DFT results

[HSE06] AgMgVCl6 [P-31c, #163]: calculated electronic band gap = 2.61 eV
[HSE06] Au3Sn5Sb [P2/m, #10]: calculated electronic band gap = 0.00 eV
[r2SCAN+rVV10] CsPr(CO3)2 [C2/c, #15] (remark: 4f levels left out): calculated electronic band gap = 4.72 eV
[HSE06] Mn7SiO12 [I41/acd, #142]: calculated electronic band gap = 1.60 eV
[GW (G0W0 from PBE)] (010) Y2Se3 surface [C2/c, #15], 6.0 Å slab: calculated electronic band gap = 3.85 eV
[MN15-L] Ba2HfOS3 [Immm, #71], (001)-plane biaxial strain: +0.5%: calculated electronic band gap = 2.20 eV
[r2SCAN] Na2CaHgF8 [P2/m, #10]: calculated electronic band gap = 0.09 eV
[HSE06] NiZnAl4 [I41/amd, #141]: calculated electronic band gap = 0.00 eV
[r2SCAN] Li2Cd2PAs [R3m], on the lattice of Li2Cd2PSb: calculated electronic band gap = 0.36 eV
[HSE06] half-Heusler TmPdBi (remark: 4f levels left out): calculated electronic band gap = 0.00 eV
[HSE06] Li15Au [P-6m2]: calculated electronic band gap = 0.00 eV
[HSE06+D3] In4Te3 [Pnnm, #58]: calculated electronic band gap = 0.48 eV; vs measured: band gap = 0.48 eV